First-principles data

DFT (r2SCAN) gives HfNbC2 (hafnium niobium carbide) (P-6m2, No. 187) a second-order elastic constant C44 of -10.59 GPa, a polarization-averaged intraband plasma energy of 3.826 eV, an unscreened plasma energy in the basal plane of 4.106 eV, a c-axis Drude plasma frequency of 3.194 eV, a direction-averaged resistivity scaling figure of merit (ρ0λ) of 12.69 10⁻¹⁶ Ω m² and an in-plane ρλ product of 10.87 10⁻¹⁶ Ω m².

DFT (PBE) gives intermetallic RhIr2 (P-3m1, No. 164) a DOS near EF (about ±0.2 eV) of 1.041 states/eV per atom and an average band velocity magnitude at EF of 6.033 10⁵ m/s.

r2SCAN+rVV10 with independent particles and HSE06's gap predicts that Cs2LiAlCl6 (Fm-3m) (gap: HSE06, wavelength: 589, thickness: 500) has an IPA optical dielectric constant of 3.05.

r2SCAN+rVV10 predicts that LaPd2Pt (P4/mmm) has a mass density of 12.39 g/cm³, an energy relative to the most stable decomposition products of 31 meV per atom, an atomisation energy per atom of 5.67 eV/atom and a density of states at the Fermi level of 0.27 per eV per atom.

DFT (r2SCAN) gives intermetallic Pd2AuBi (Fm-3m, No. 225) a flat-surface solar absorptance of 39 %, a LSPR quality factor −ε′/ε″ (λ = 633 nm) of 0.00, an optical reflectance for 633 nm light of 54 % and a daylight transmittance at a film thickness of 10 nm of 23 %.

r2SCAN+U gives Li4CoFe3O8 (lithium cobalt iron oxide) (C2, No. 5) a mass density of 3.46 g/cm³ and an energy relative to the most stable decomposition products of 60 meV per atom.

r2SCAN+D3(BJ) gives a 2D sheet of monoclinic InSe (3-layer) a cleavage energy of 0.42 J m-2.

DFT (r2SCAN) gives KMg4BiAs2 (potassium magnesium bismuth arsenide) (P4mm, No. 99) a magnetization M of 0.00 μB/atom.

PBEsol on HSE06 bands+SOC predicts that wurtzite ZnS (P63mc, No. 186) (biaxially strained by -3% in the (0001) plane) has a direction-averaged μe at room temperature of 498.1 cm2/V·s, a 300 K electron mobility averaged within the strain plane of 456.8 cm2/V·s, a 300 K electron mobility, perpendicular to the plane of strain of 580.7 cm2/V·s, a hole mobility at room temperature averaged over x, y and z of 52.84 cm2/V·s, a mean in-plane hole mobility at room temperature (plane of strain) of 60.89 cm2/V·s and a μh (300 K, perpendicular to the strained plane) of 36.74 cm2/V·s. In the lab, unstrained ZnS (F-43m) shows an electron mobility of 110 cm²/(V s) (295 K). In the lab, unstrained ZnS (phase not stated) shows a hole mobility of 10 cm²/(V s) (300 K, high purity).

DFT (r2SCAN) predicts that Mg3Fe9Cr4O24 (magnesium iron chromium oxide) (P1, No. 1) (remark: the magnetic order is undecided) has a magnetization M of 0.30 μB/atom.

an independent-particle absorption spectrum (r2SCAN+rVV10, shifted to HSE06's gap) predicts that Na2PdBr5 (sodium palladium bromide) (P-1, No. 2) (gap: HSE06, wavelength: 589, thickness: 500) has a theoretical absorption onset relative to the band gap of 0.15 eV, a difference in optical absorption threshold between polarizations of 0.82 eV, a maximum theoretical power conversion efficiency (PCE) of a solar absorber layer 500 nm thick of 25.3 %, an index of refraction n for 589 nm light of 2.22 and a birefringence value (Δn) at λ = 589 nm of 2.665.

DFT (PBE) predicts that intermetallic NbRh3 (P63/mmc, No. 194) has a V/N of 14.7 Å^3/atom. As measured, NbRh3 (Pm-3m) has a volume of 14.43 Å³/atom (diffraction).

DFT (PBEsol) predicts that Pa2OsAs (R-3m) has a mass density of 13.24 g/cm³ and a density of states at the Fermi level of 1.34 per eV per atom.

PBE+D3(BJ) predicts that a 2D sheet of Cu2WS2Se2 (Fmm2, No. 42) (1L nanosheet) has a cleavage energy of 0.43 J m-2.

DFT (r2SCAN) gives Sr2Y3As3 (strontium yttrium arsenide) (I4/mmm, No. 139) an enthalpy of formation of -1.31 eV/atom.

the Bethe-Salpeter equation (on r2SCAN's bands) gives Li2BaSnSe4 (lithium barium tin selenide) (I-42m, No. 121) a BSE-calculated electron–hole binding energy of the lowest-lying spin-singlet exciton of 0.199 eV and an E(first non-dark singlet) − E(S1) of 199 meV.

PET-OMAD-S (machine-learned potential) gives Li2Zn2AsP (P-4m2, No. 115) a VRH shear modulus G of 46.94 GPa, a polycrystalline Young's modulus (Hill) of 112.5 GPa, a frequency of the highest optical mode at Γ in the computed cell of 390.1 1/cm, a mixing energy relative to LiZnP and LiZnAs in the F-43m structure of 4.751 meV per atom, a ν_VRH of 0.199 and a longitudinal sound speed in the polycrystalline material of 5.376 km/s.

a thermal average over PBEsol's bands (fitted to HSE06's) predicts that BaCdAsI (P-3m1, No. 164) (carriers: electrons) has a conduction-band conductivity mass m*σ based on HSE06 band energies of 0.174 m₀.

r2SCAN+rVV10 predicts that La2ICl2 (C2/m, No. 12) has an energy relative to the most stable decomposition products of 38 meV per atom.

r2SCAN+U gives Ba2MnRhO6 (barium manganese rhodium oxide) (C2/m, No. 12) a maximum local magnetic moment of 2.56 Bohr magnetons, a spontaneous magnetization of 0.00 T and a magnetic energy difference ΔE = E_other − EFM (lowest-energy other order) of -3 meV per magnetic atom.

DFT (r2SCAN) gives NaTiO2 (I41/amd) a mass density of 3.98 g/cm³ and an atomisation energy per atom of 5.44 eV/atom.

DFT (PBEsol) gives rock-salt SrS (uniaxial strain ∥ [111]: +1.2%) a hole conductivity effective mass (directional harmonic mean) of 0.496 m₀, a strain-induced change in total energy of 0.765 meV per atom and a uniaxial tensile stress (negative in compression) of 0.823 GPa.

DFT (r2SCAN) predicts that YSi2 (P6/mmm) has a DOS near EF (about ±0.2 eV) of 0.573 states/eV per atom, an average band velocity magnitude at EF of 7.261 10⁵ m/s, a polarization-averaged intraband plasma energy of 7.071 eV, an unscreened plasma energy in the basal plane of 7.817 eV, a c-axis Drude plasma frequency of 5.272 eV and a direction-averaged resistivity scaling figure of merit (ρ0λ) of 7.985 10⁻¹⁶ Ω m².

DFT (PBEsol) gives In3NP2 (P3m1) an enthalpy of formation of 0.02 eV/atom.